DFT results

We ran rMS-RPBEl on dilanthanum triselenide [R-3c, No. 167] and found that its mean atomic volume is 34 A^3/atom. We ran HSEsol on MgZn4Be3Te8 [P-4, No. 81] and found that its mean atomic volume is 26 A^3/atom. When Li6CdGe3Te2S8 [C2, No. 5] is calculated with DFT-r2SCAN, the mean atomic volume is 22 A^3/atom. We ran DFT-r2SCAN on a random solid solution of PtxAg1−xS (x = 0.867) [P4_2/mmc, No. 131] and found that its mean atomic volume is 19 A^3/atom. When T′-lanthanum copper oxide is calculated with DFT-PBEsol, the mean atomic volume is 14 A^3/atom. Experiment gives La2CuO4 (Cmce) a volume of 13.58 Å³/atom (diffraction). When Li3Sc3TiSe8 [R-3m, No. 166] is calculated with DFT-r2SCAN, the mean atomic volume is 22 A^3/atom. When Ba3Ca2CuV3O13 [P6_3/m, No. 176] is calculated with DFT-r2SCAN, the mean atomic volume is 16 A^3/atom. We ran DFT-r2SCAN on TaFeB [P-62m, No. 189] and found that its mean atomic volume is 11 A^3/atom. When Ni8GeAs2 [C2/m, No. 12] is calculated with DFT-r2SCAN, the mean atomic volume is 12 A^3/atom. We ran PET-MAD-S 1.6 (machine-learned potential) on cubic trihafnium tetranitride and found that its mean atomic volume is 11 A^3/atom. In experiments on it, the volume is 10.75 Å³/atom (diffraction). When ordered Rb0.5Li1.5NpS3 [C2/m, No. 12] is calculated with r²SCAN+rVV10, the mean atomic volume is 24 A^3/atom. We ran rVV10 on Sc4Se3SCl4 [Fmm2] (+2% biaxial strain in the (001) plane) and found that its mean atomic volume is 25 A^3/atom. We ran r²SCAN+rVV10 on Cs5Ba4Nb4O16 [Cmcm] and found that its mean atomic volume is 20 A^3/atom. We ran DFT-r2SCAN on MnRu3 [P6_3/mmc, No. 194] and found that its mean atomic volume is 13 A^3/atom. When Rb2AuTaTe4 [Fddd, No. 70] is calculated with r²SCAN+rVV10, the mean atomic volume is 37 A^3/atom. When MoBC [Cmcm, No. 63] is calculated with DFT-r2SCAN, the mean atomic volume is 9 A^3/atom. We ran DFT-r2SCAN on Ti3Mn2Ir [P4/mmm, No. 123] and found that its mean atomic volume is 14 A^3/atom. We ran DFT-r2SCAN on Zr2CoNiGeSb [R3m, No. 160] and found that its mean atomic volume is 18 A^3/atom. When Sr3Cr2HfO9 [C2] is calculated with r²SCAN+U, the mean atomic volume is 12 A^3/atom. We ran MACE-MPA-0 (machine-learned potential) on ordered Mg0.4Cd0.6S0.8Se0.2 [R3m, No. 160] (+0.75% biaxial strain in the (10-10) plane) and found that its mean atomic volume is 26 A^3/atom. We ran PBEsol0 on SrPdS [I4_1md, No. 109] and found that its mean atomic volume is 21 A^3/atom. When Ga4As2PSb [I-4] is calculated with DFT-PBEsol, the mean atomic volume is 23 A^3/atom. When Ti3GaN2 [P6_3/mmc, No. 194] (at 5 GPa) is calculated with MACE-MPA-0 (machine-learned potential), the mean atomic volume is 12 A^3/atom. We ran r²SCAN+rVV10 on CaHfSb [P4/nmm, No. 129] and found that its mean atomic volume is 26 A^3/atom. We ran DFT-PBEsol on Fe2Pd7 [Fmmm] and found that its mean atomic volume is 14 A^3/atom. We ran DFT-PBEsol on PbSc3N2 [P6_3/mmc, No. 194] and found that its mean atomic volume is 15 A^3/atom. When Sc4MgRu3 [P4/mmm, No. 123] is calculated with DFT-r2SCAN, the mean atomic volume is 18 A^3/atom. When Hf2Te [C2/m, No. 12] is calculated with r²SCAN+rVV10, the mean atomic volume is 24 A^3/atom. We ran DFT-r2SCAN on InHf6N3 [P2_1/m, No. 11] and found that its mean atomic volume is 16 A^3/atom. When Sr2ZnO3 [C2/c, No. 15] is calculated with DFT-r2SCAN, the mean atomic volume is 15 A^3/atom. We ran r²SCAN+U on Bi2NiCoO6 [P2_1/c, No. 14] and found that its mean atomic volume is 11 A^3/atom. We ran r²SCAN+rVV10 on Sr2CuO2I2 [I4/mmm, No. 139] and found that its mean atomic volume is 23 A^3/atom.